Computed values

cubic calcium hexaboride (space group Pm-3m), C atom occupying a B lattice site (C_B), x_C = 2.08%
functional: PBE+D3(BJ)
theoretical gap between the highest occupied and lowest unoccupied levels: 0.000 eV

tetragonal dimolybdenum nitride
functional: r²SCAN
cell volume per atom: 12 Å^3/atom
experiment: volume 11.76 Å³/atom (diffraction)

monoclinic In2AlP2As (space group Cm), uniaxial [010] strain of +2%
functional: GW (G₀W₀@PBE)
theoretical energy gap: 1.6 eV

O3-NaRhO2 (space group R-3m)
functional: r²SCAN
ε_elec from r2SCAN: 5.84

tetragonal Cs5CuO2Se (space group P4/mmm)
functional: r2SCAN+rVV10
net magnetization: 0.0 μ_B/atom

cubic strontium hydride (space group Fm-3m), gap: HSE06, wavelength: 589, thickness: 500
functional: r2SCAN with independent particles and HSE06's gap
ε_∞ (IPA): 3.16

monoclinic Ba2LaNbO6 (space group C2/m)
functional: r²SCAN
ω_max(Γ) without LO-TO splitting: 763 cm-1
frequency of the most intense Raman mode in the 120–400 cm⁻¹ range: 379 cm-1
Raman scattering efficiency of the strongest peak in the 120–400 cm⁻¹ range: 60.1 10⁻⁹ per cm and steradian
Raman efficiency summed over all non-longitudinal modes between 120 and 400 cm⁻¹: 152.7 10⁻⁹ per cm and steradian
area of the most intense Raman band in the 120–400 cm⁻¹ range as a percentage of the full-spectrum area: 10 %

CaSn2Sb2 (space group P-3m1)
functional: PET-OMAD-S (machine-learned potential)
remark: without LO-TO splitting
highest Γ-point phonon frequency: 116 cm-1

monoclinic Ca3Hg5Fe2O10 (space group Cm)
functional: r2SCAN+U
cell volume per atom: 16 Å^3/atom

fcc zirconium
functional: GGA-PBEsol
D(E) averaged from about 0.2 eV below to about 0.2 eV above E_F: 1.427 states/eV per atom
mean Fermi speed: 5.082 10⁵ m/s
ħω_p (directional average): 6.899 eV
(ρλ)_avg over directions: 5.658 10⁻¹⁶ Ω m²

trigonal Ti3Pt3Sn2Si (space group P3m1)
functional: r²SCAN
theoretical minimum vertical gap between the valence and conduction bands: 1.39 eV

InAs, doped with 10^20 cm⁻³ Zn, grown at 700 °C with anion share 0.5
functional: VASP (PBEsol with hybrid band edges)
log10 of the hole concentration in cm⁻³: 19.14
log10 of the solid solubility limit in atoms/cm³: 20.78
supersaturation Δμ: -0.104 eV

rhombohedral NiTi3S6 (space group R-3), double counting: fixed, kelvin: 600
functional: PBEsol+DMFT at 600 K with a fixed double counting
DMFT magnetic-ion character of the band-edge states (lesser of the two edge values, 0 if there is no gap or a broad band defines it): 0.0 %

cubic Li2CdSn (space group Fm-3m)
functional: r²SCAN
E_f: -0.3 eV atom⁻¹

GaP:Be (N_Be = 10^19 cm⁻³, T_growth = 1000 °C, anion share = 0.4)
functional: our DFT code (r2SCAN)
log10 of the hole concentration in cm⁻³: 19.00
acceptor transition level relative to the VBM: 0.0392 eV
base-10 logarithm of the compensating charge per cubic centimeter: 12.48
supersaturation Δμ: -0.657 eV

monoclinic Lu3O3ICl2 (space group C2/m)
functional: HSE
theoretical minimum vertical gap between the valence and conduction bands: 5.47 eV